DFT results

At the r2SCAN level, Pr5Ru2O12 in C2/m shows a stiffness matrix element C$_{44}$ of 52.6 GPa, a stiffness matrix element C$_{55}$ of 62.3 GPa, a stiffness matrix element C$_{66}$ of 58.4 GPa, a stiffness matrix element C$_{15}$ of 12.2 GPa, a stiffness matrix element C$_{25}$ of -0.7 GPa and a stiffness matrix element C$_{35}$ of -1.1 GPa. According to r²SCAN+rVV10, C20H32CoN6O12 in P-1 has a V$_{zz}$(Co) of -16.9 ×10²¹ V/m², a Co quadrupolar asymmetry parameter η$_Q$ of 0.64, an absolute value of eQV_zz/h at the cobalt nucleus of 172 MHz and a highest zero-field quadrupole resonance frequency of the Co nuclei of 35.3 MHz. At the r²SCAN + spin-orbit coupling level, La1 O2 Te1 Y1 in I4mm shows an undoped conductivity σ divided by scattering time τ at 900 K of 0.00015 ×10¹⁸ per Ω m s. At the r2SCAN level, a (110) slab of hafnium titanium oxide (HfTiO) in Cmmm shows a surface energy σ of 1.8 J m⁻². According to r²SCAN+rVV10, C$_{11}$H$_{11}$NO$_4$ in P$\bar{1}$ has an electron occupation of the 2p subshell per nitrogen atom of 3.5 and a centroid of the occupied N 2p PDOS (E$_{VBM}$ = 0) of -7.00 eV. At the HSE06 level, Li on Mg's site in MgSO4 in Cmcm (remark: further charges may be stable) shows an acceptor ionization energy (0/-1) of 0.72 eV and a (0/-1) acceptor level below the conduction band of 7.07 eV. According to SCAN, Hf1 O6 Si1 Sn2 in R3 has a theoretical energy band gap of 2.3 eV. At the HSE06 level, a (110) slab of lead telluride (PbTe$_2$) in Pa$\bar{3}$ (half a layer of Pb$_2$Te$_2$ termination above Te, from the bulk band edges) shows a surface ionization potential (IP) of 4.2 eV. According to r2SCAN, ZnRhPuO6 in P-31c has an electron density-of-states effective mass of 15 m_0, an effective DOS N$_c$ (T = 300 K) of 1.4e+21 per cm³, a gap to the next-higher conduction band in the same spin channel of 0.05 eV, a m$_h$ of 2.9 m_0, a m*$_{DOS}$,h of 5.1 m_0 and a hole effective density of states (Nv) at 300 K of 2.9e+20 per cm³. According to r2SCAN, the La-Zn-Al compound La$_3$Zn$_9$Al$_2$ in Immm has an average net Bader charge per La atom of 1.36 e, an average net Bader charge per Zn atom of -0.54 e and an average net Bader charge per Al atom of 0.41 e. According to r²SCAN+rVV10, the (10-14) surface of KCd4As3 in R-3m (ending in Cd over Cd and As) has a surface energy σ of 0.5 J m⁻². According to r²SCAN + spin-orbit coupling, electrons in strontium molybdenum nitride (Sr$_5$Mo$_2$N$_7$) in P$\bar{1}$ has a Seebeck coefficient S at T = 600 K and doping concentration 1e+18 cm⁻³ of -682 μV/K, a Seebeck coefficient S at T = 600 K and doping concentration 1e+19 cm⁻³ of -484 μV/K, a Seebeck coefficient S at T = 600 K and doping concentration 1e+20 cm⁻³ of -288 μV/K and a Seebeck coefficient S at T = 600 K and doping concentration 1e+21 cm⁻³ of -110 μV/K. At the r2SCAN level, the Zr-Ni-Ga compound Zr$_2$NiGa$_2$ in C2/m shows a Zr-4d N(E$_F$) per eV per Zr atom of 1.16, a Ni-3d N(E$_F$) per eV per Ni atom of 0.69, a Ga-4s N(E$_F$) per eV per Ga atom of 0.017 and a Ga-4p N(E$_F$) per eV per Ga atom of 0.27. According to r2SCAN, CaIrSiO6 in P-31c has a V$_{zz}$(Ca) of -2.27 ×10²¹ V/m², a Ca quadrupolar asymmetry parameter η$_Q$ of 0.07, an absolute value of eQV_zz/h at the calcium nucleus of 2.23 MHz, a highest zero-field quadrupole resonance frequency of the Ca nuclei of 0.479 MHz and a Si quadrupolar asymmetry parameter η$_Q$ of 0.04. According to r2SCAN, a (100) slab of calcium iridium silicide (CaIrSi$_3$) in I4mm (CaIrSi$_3$ termination above CaIrSi$_3$) has a work function of 4.1 eV. According to r2SCAN, a (01$\bar{1}$8) slab of titanium molybdenum carbide (TiMo$_3$C$_4$) in R3m has a surface energy σ of 2.8 J m⁻². At the PET-OMat-S (machine-learned potential) level, rock-salt TlCl in Fm-3m (-1% biaxial strain in the (110) plane) shows a V/N of 34 Å^3/atom. Measurements on unstrained TlCl (Pm-3m) find a volume of 29.68 Å³/atom (diffraction). According to r2SCAN, potassium lithium selenide (KLiSe) in P4/nmm has an electron polaron coupling constant α of 1.74, a polaron binding energy for electrons of 50 meV, a polaron mass for electrons of 0.41 m_0 and a mean energy of the longitudinal polar phonons of 28 meV. At the r2SCAN level, MgTi2NiPt2Zn2 in P-4m2 shows an average net Bader charge per Mg atom of 1.56 e, an average net Bader charge per Ti atom of 1.41 e, an average net Bader charge per Ni atom of -0.31 e, an average net Bader charge per Pt atom of -2.06 e and an average net Bader charge per Zn atom of 0.04 e. At the BLYP level, lithium iridium telluride (LiIrTe$_2$) in P$\bar{3}$m1 shows a V/N of 24 Å^3/atom. According to HSE06, ruthenium dioxide in P4$_2$/mnm has a heat of formation of -1.0 eV atom⁻¹. When it is measured, the formation enthalpy is -305 kJ/mol, or -1.054 eV/atom (tetragonal, 298 K). At the r²SCAN with HSE06 band edges level, fluorine on the oxygen site in O2 Sb2 Se3 Sr2 in C2/m (in the growth regime where the defect forms most readily) (remark: By its imaginary polar vibration the perfect crystal would distort at 0 K, and these numbers are for the undistorted form) shows a defect formation energy with E$_F$ halfway between the VBM and CBM of 1.05 eV. At the r²SCAN+rVV10 level, RbZnSbTe3 in Cmcm shows a λ$_{dip}$ (reflectance) of 450 nm and a reflectivity at the dip wavelength of 41 %. At the r2SCAN level, zirconium sulfide (Zr$_2$S$_3$) in P$\bar{3}$1c shows a Zr-4d N(E$_F$) per eV per Zr atom of 0.83 and a S-3p N(E$_F$) per eV per S atom of 0.086.